hexagonal ScB$_3$ (space group P6/mmm, No. 191) by G0W0 from r2SCAN -> hot-electron lifetime at 2 eV (G0W0) 5.0 fs, G0W0 electron inelastic mean free path at 2 eV 2.5 nm, G0W0 electron inelastic mean free path at 5 eV 0.4 nm, G0W0 hole lifetime at 2 eV 2.7 fs, hole λ$_{inel}$ (2 eV, G₀W₀) 1.4 nm
triclinic Y$_3$BiO$_7$ (space group P-1, No. 2), neutral bismuth-site vacancy, site 1b at 0 0 0.5, Bi-rich by r2SCAN -> formation energy without structural relaxation 11.15 eV, net moment change 1 μB
Mg2SBr2 (space group P-3m1) by r2SCAN+rVV10 shifted to the HSE06 gap -> n$_∞$ 1.99, optical dielectric constant 3.95, n(589 nm) 2.03, optical anisotropy Δn in the long-wavelength limit 0.024, birefringence Δn at 589 nm 0.028, constringence 30
hexagonal Hf$_2$GaC (space group P6$_3$/mmc, No. 194) by PBEsol + spin-orbit coupling -> ρ$_a$(300 K) 13 μΩ·cm, resistivity parallel to c at 300 K 79 μΩ·cm
tetragonal Cs$_2$SeBr$_4$ (space group I4/mmm, No. 139) by r2SCAN+rVV10 -> F$_{vib}$ including zero-point energy at 50 K 13 meV per atom, F$_{vib}$ including zero-point energy at 100 K 3 meV per atom, F$_{vib}$ including zero-point energy at 200 K -34 meV per atom, F$_{vib}$ including zero-point energy at 298 K -82 meV per atom, F$_{vib}$ including zero-point energy at 600 K -274 meV per atom, F$_{vib}$ including zero-point energy at 1000 K -590 meV per atom
As5Se8 (space group F-43m) by r2SCAN+rVV10 -> partial DOS of As 4s states at E$_F$ per eV and As atom 0.13, partial DOS of As 4p states at E$_F$ per eV and As atom 0.074, partial DOS of Se 4p states at E$_F$ per eV and Se atom 0.30
(111)-oriented CsCl-type LiHg surface, terminated by a half-occupied layer of Hg, with Li beneath by r2SCAN -> electron work function 3.47 eV
hexagonal Sc$_3$PtGa$_5$ (space group P-62m, No. 189) by r2SCAN -> density of states at the Fermi level with spin-orbit coupling 0.24 per eV per atom
M'-ytterbium tantalate by r2SCAN -> average volume per atom 11.8 Å3/atom [experiment: volume 11.96 Å³/atom (diffraction)]
SrMgGe (space group Pnma) by r2SCAN + spin-orbit coupling (remark: The undoped crystal's own electrons and holes change the coefficient by 10 μV/K or more up to 10¹⁹ per cm³ at 600 K and up to 10²⁰ at 900 K, and the second set's often at heavier doping and lower temperature too. Those values, of which some even have their sign reversed, hang on the gap, and on giving electrons and holes the same relaxation time. r2SCAN usually makes a gap too narrow. HSE06 gives these bands a gap of 0.35 eV) -> intrinsic thermopower at 300 K -188 uV/K, intrinsic thermopower at 600 K -94 uV/K, intrinsic thermopower at 900 K -57 uV/K
orthorhombic Ca$_5$Al$_2$Sb$_6$ (space group Pbam, No. 55) by r2SCAN+rVV10 -> bulk modulus B$_0$ 45 GPa [experiment: bulk modulus 39.4 GPa (polycrystal, 300 K, ultrasonic sound velocities)]
monoclinic NaGaAs (space group C2/m, No. 12) by HSE06 -> lowest zone-center optical phonon frequency (negative if imaginary) 83.41 cm-1
Cs2NaYI6 (space group Fm-3m) by r2SCAN+rVV10 shifted to the HSE06 gap -> n$_∞$ 1.89, optical dielectric constant 3.58, n(589 nm) 1.95, constringence 20, direct absorption edge (α = 1 μm⁻¹) 4.31 eV, calculated optical absorption onset relative to E$_g$ 0.18 eV
C28H32O4S2 (space group P-1) by HSE06 -> calculated smallest direct gap 1.90 eV, calculated E$_g$^SOC 1.83 eV
delafossite AgAlO2 (space group R-3m), electrons by PBEsol on HSE06 bands -> drift mobility at 300 K 130 cm²/(V s), weighted carrier mobility at 300 K 70 cm²/(V s), D(300 K) 3.4 cm²/s, momentum relaxation time at 300 K 41 fs, percentage of resistivity due to acoustic-phonon scattering, rounded to the nearest 5 percent 20, conductivity effective mass m*$_c$ at T = 300 K 0.54 m₀
orthorhombic La$_2$SnAs (space group Cmcm, No. 63) by r2SCAN+rVV10 -> interband ε$_2$ averaged over 800–2500 nm 13
(010)-oriented monoclinic Tl$_5$F$_3$Br$_2$ surface (space group C2/m, No. 12), 4.3 Å film by HSE03+SOC -> calculated lowest direct bandgap 3.811 eV
monoclinic niobium(V) oxide (Nb$_2$O$_5$) (space group C2/c, No. 15), (101)-oriented surface by r2SCAN -> ΔE$_{ads}$ (molecularly adsorbed H$_2$O, this calculation's functional) -1.02 eV
(010)-oriented orthorhombic Gd$_2$Ni$_2$In surface (space group Cmmm, No. 65), terminated by a half-occupied layer of In, with Gd beneath by r2SCAN -> electron work function 3.74 eV
1T-Nb2CS2 (space group P-3m1) by r2SCAN+rVV10 -> sulfur electric field gradient (V$_{zz}$) -2.62 ×10²¹ V/m², S-site field-gradient asymmetry parameter 0.00, magnitude of the S quadrupole coupling constant 4.39 MHz, S NQR frequency ν$_{NQR}$ (highest line) 2.20 MHz
monoclinic Ti$_2$ZnN (space group C2/m, No. 12) by r2SCAN -> bulk modulus B$_0$ 153 GPa
orthorhombic HfZnAl$_2$ (space group Cmmm, No. 65) by HSE06 -> DOS within ~0.4 eV of E$_F$ 0.223 states/eV per atom
rhombohedral ordered InSe$_{0.75}$S$_{0.25}$ (space group R3m, No. 160), +0.5% uniaxial strain along [11-20] by rVV10 -> ΔE vs. the undeformed cell 0.119 meV per atom, axial stress under uniaxial loading (tensile positive) 0.245 GPa
a-TiO$_2$-HfO$_2$-Y$_2$O$_3$ (molar ratio 71.4:20.5:8.1) by r2SCAN (remark: a learned potential made the glass) -> static k value 28.671